We ran DFT (PBEsol) on Nb6PbS16 (Amm2) (1 GPa) and found that its volume is 22 Å³ per atom. We ran DFT (r2SCAN) on Pt2Ru3V4 (C2/m) and found that its volume is 14 Å³ per atom. When Co2IrTi (P4/mmm) is calculated with PET-OMat-S (machine-learned potential), the volume is 13 Å³ per atom. We ran hybrid DFT (HSE06) on Ba2O6SeZn (Fm-3m) and found that its volume is 13 Å³ per atom. We ran r2SCAN+rVV10 on BaPoS3 (Pnma) and found that its volume is 28 Å³ per atom. When As3Ga7P2Sb2 (Cm) (1 GPa) is calculated with DFT (PBEsol), the volume is 23 Å³ per atom. We ran DFT (r2SCAN) on Ca2La3Pd4 (P21/c) and found that its volume is 26 Å³ per atom. We ran DFT (r2SCAN) on rock-salt cadmium sulfide (Fm-3m) (5 GPa) and found that its volume is 19 Å³ per atom. In the lab, CdS (F-43m) at ambient pressure shows a volume of 24.81 Å³/atom (diffraction). We ran DFT (r2SCAN) on CMoNTi (P2/m) and found that its volume is 10 Å³ per atom. We ran DFT (r2SCAN) on CuGaO (P4/nmm) and found that its volume is 12 Å³ per atom. We ran DFT (r2SCAN) on TaWN2 (Pmc21) and found that its volume is 12 Å³ per atom. We ran HISS on Nb2NiRu6Ta3 (P4mm) and found that its volume is 15 Å³ per atom. We ran B3LYP on Ge3NaP3 (Pmc21) and found that its volume is 24 Å³ per atom. When it is measured, the volume is 22.51 Å³/atom (93 K, diffraction). We ran MACE-MPA-0 (machine-learned potential) on B4Ga3P7 (I-4m2) (-3% biaxial strain parallel to (100)) and found that its volume is 14 Å³ per atom. We ran DFT (LDA) on C6H5ClN2 (P-1) and found that its volume is 10 Å³ per atom. Experimentally, C6H5ClN2 (P-1) has a volume of 12.61 Å³/atom (123 K, diffraction). We ran DFT (r2SCAN) on SrCuF5 (C2/c) and found that its volume is 15 Å³ per atom. When BaMgPF (P4/nmm) is calculated with rev-vdW-DF2, the volume is 22 Å³ per atom. We ran PET-OMat-S (machine-learned potential) on Ag2Al2Co (Imm2) and found that its volume is 15 Å³ per atom. When IrPt2PdSi4 (Pm) (+1% biaxial strain in the (010) plane) is calculated with DFT (LDA), the volume is 14 Å³ per atom. When chalcopyrite copper gallium sulfide (I-42d) (-1.5% biaxial strain parallel to (001)) is calculated with MS-PBEl, the volume is 19 Å³ per atom. Experimentally, unstrained CuGaS2 (I-42d) has a volume of 18.72 Å³/atom (diffraction). We ran DFT (PBEsol) on Cs2MgPbSSe3 (Cm) and found that its volume is 32 Å³ per atom. When Sm3Ru2Ge4 (C2/m) is calculated with DFT (r2SCAN), the volume is 21 Å³ per atom. Measurements on it find a volume of 20.09 Å³/atom (diffraction). When Sc2ZrTe4 (C2/m) is calculated with r2SCAN+rVV10, the volume is 28 Å³ per atom. We ran BEEF-vdW on V5Si3 (I4/mcm) and found that its volume is 13 Å³ per atom. Experimentally, it has a volume of 13.21 Å³/atom (diffraction).